Ra$_{2}$P$_{7}$I [P2$_{1}$/m, monoclinic]; r2SCAN+rVV10; principal component of the electric field gradient at the iodine site: -5.93 ×10²¹ V/m²; asymmetry parameter of the electric field gradient at I: 0.39; absolute value of the nuclear quadrupole coupling constant of iodine: 98.6 MHz; highest-frequency I NQR line: 28.8 MHz
C36 ThMg2 [P63/mmc]; DFT (r2SCAN); Th 6d contribution to N(E$_{F}$) in states per eV per Th atom: 1.41; Th 5f contribution to N(E$_{F}$) in states per eV per Th atom: 0.26
Tm$_{3}$Pt [Pnma, orthorhombic]; DFT (r2SCAN); ΔH$_{f}$: -0.83 eV/atom
LaCO [C2/m, monoclinic]; r2SCAN+rVV10; ΔH$_{f}$: -2.15 eV/atom; vs measured: formation enthalpy -1339 kJ/mol for La2O2C2, or -2.313 eV/atom (CO equilibrium pressure over La2O3 + C)
Ba$_{3}$ScIrO$_{6}$ [R$\bar{3}$c, rhombohedral]; DFT (r2SCAN); elastic shear modulus: 55.5 GPa; E-modulus: 144 GPa; Poisson ratio: 0.29; crystallographic density D$_{x}$: 7.28 g/cm³; hydrostatic bulk modulus: 116 GPa; universal anisotropy factor A$_{U}$: 0.31
Pm-3m Fe4N(100) on Pnma Ba3GeO(010); r2SCAN+rVV10; shortest distance across the interface: 1.91 angstrom; interface dipole potential: 1.93 eV
Mg$_{2}$Cd$_{2}$Sn$_{2}$Se$_{5}$S [Cm, monoclinic]; hybrid DFT (HSE06); ΔH$_{f}$: -0.78 eV/atom
RbErSbF7 [Cmcm], gap: G0W0; derived from HSE06, and from the Bethe-Salpeter equation (on r2SCAN's bands, from G0W0's gap), with any spin-orbit correction; first bright exciton energy with spin-orbit correction: 6.10 eV
Rb2K3NpS6 [C2/m]; r2SCAN+rVV10; E$_{hull}$: 137 meV/atom; cohesive energy (E$_{coh}$): 3.62 eV/atom; crystallographic density D$_{x}$: 3.32 g/cm³; energy of formation including the spin-orbit interaction: -1.325 eV/atom
TiMn$_{3}$Ir$_{2}$Al$_{2}$ [P$\bar{4}$m2, tetragonal]; DFT (r2SCAN); B$_{0}$: 154 GPa
Pd5Bi3 [Cmcm]; DFT (r2SCAN); interband contribution to ε$_{2}$ at 3 eV: 13; interband contribution to ε$_{2}$ at 5 eV: 7.3
CrB-type NiB, shear strain of +6.75% between the [100] and [010] directions; MVS; DOS within ~0.2 eV of E$_{F}$: 0.288 states/eV per atom; mean carrier speed at the Fermi energy: 4.659 10⁵ m/s
ScCrRh$_{4}$Ga$_{2}$ [P4/mmm, tetragonal]; DFT (r2SCAN); principal component of the electric field gradient at the scandium site: -0.04 ×10²¹ V/m²; asymmetry parameter of the electric field gradient at Sc: 0.16; absolute value of the nuclear quadrupole coupling constant of scandium: 0.222 MHz; highest-frequency Sc NQR line: 0.047 MHz; principal component of the electric field gradient at the chromium site: 1.04 ×10²¹ V/m²; asymmetry parameter of the electric field gradient at Cr: 0.34
PbCd3S4 [Cm], +2% biaxial strain in the (100) plane; MACE-MPA-0 (machine-learned potential); lowest q = 0 optical phonon frequency ν$_{opt}$ (minus sign if imaginary): 24.23 cm⁻¹
Mg$_{2}$ZnCrN$_{4}$ [I$\bar{4}$2m, tetragonal], hole transport; r2SCAN + spin-orbit coupling (remark: The undoped crystal's own electrons and holes change the coefficient by 10 μV/K or more up to 10¹⁹ per cm³ at 900 K, and the second set's often at heavier doping and lower temperature too. Those values hang on the gap, and on giving electrons and holes the same relaxation time. r2SCAN usually makes a gap too narrow. HSE06 gives these bands a gap of 1.91 eV); Seebeck coefficient α for a doping density of 1e+18/cm³ at 600 K: 789 μV K⁻¹; Seebeck coefficient α for a doping density of 1e+19/cm³ at 600 K: 591 μV K⁻¹; Seebeck coefficient α for a doping density of 1e+20/cm³ at 600 K: 393 μV K⁻¹; Seebeck coefficient α for a doping density of 1e+21/cm³ at 600 K: 199 μV K⁻¹
Sr$_{3}$Cr$_{2}$O$_{8}$ [P1, triclinic]; hybrid DFT (HSE06); maximum magnitude of the atomic-sphere moment μ(Cr): 0.77 Bohr magnetons
TeAsBr [P3m1]; RPA@r2SCAN; ΔH$_{f}$: -0.28 eV/atom
Sc3Pd2 [P4/mbm]; DFT (r2SCAN); nearest-neighbour Sc–Pd distance: 2.78 angstrom
Mg$_{2}$OSe [Pmmn, orthorhombic], Co on the Mg site, Wyckoff position 2a (0.25, 0.25, 0.17); hybrid DFT (HSE06); charge-state transition level (0/-) referenced to the VBM: 2.28 eV; charge-state transition level (0/-) under the CBM: 1.29 eV
SnHgCu2SeS3 [Cm, no. 8], fluorine at the selenium position; hybrid DFT (HSE06); charge-state transition level (+/0) referenced to the VBM: 0.62 eV; charge-state transition level (+/0) under the CBM: 0.00 eV
orthorhombic BiSbSe$_{3}$ [Pnma, orthorhombic], Ni on the Sb site; r2SCAN+rVV10 with HSE06 band edges; zero-phonon line for electron capture in charge state 0: 1.03 eV; lattice relaxation energy for electron capture by the 0 charge state: 0.43 eV; mean phonon energy ħω for electron capture at q = 0: 16 meV; lower bound on the electron–phonon coupling strength (Huang–Rhys S) for electron capture at defect charge 0: 26.9; classical ΔE$_{b}$ for nonradiative electron capture at charge 0: 0.20 eV; PL band maximum ħω_max for radiative capture of a CBM electron in charge state 0: 0.59 eV
(001) Ba$_{8}$NiPdAu$_{2}$ surface [P2/m, monoclinic], terminated by 2 Ba over NiPd; DFT (r2SCAN); work function φ: 2.16 eV
(001) ZnN$_{4}$H$_{8}$Te surface [P2$_{1}$, monoclinic], terminated by H over H (out of HTe), NH (out of N$_{2}$H$_{3}$), N, half a plane of H, NH$_{2}$ (out of N$_{2}$H$_{3}$), H, Te (out of HTe) and Zn; r2SCAN+rVV10; height of occupied surface states above the valence-band maximum (VBM): 0.18 eV; bulk CBM minus lowest unoccupied surface-state energy: 0.20 eV; mean of the two principal surface stresses (tension positive): 0.2 N/m
Rb$_{2}$NaNbS$_{4}$ [P$\bar{1}$, triclinic]; r2SCAN+rVV10; hole effective mass at 19° from [111]: 0.93 mₑ; hole effective mass at 19° from [11$\bar{1}$]: 1.4 mₑ; effective hole mass m$_{h}$ parallel to [1$\bar{1}$0]: 14 mₑ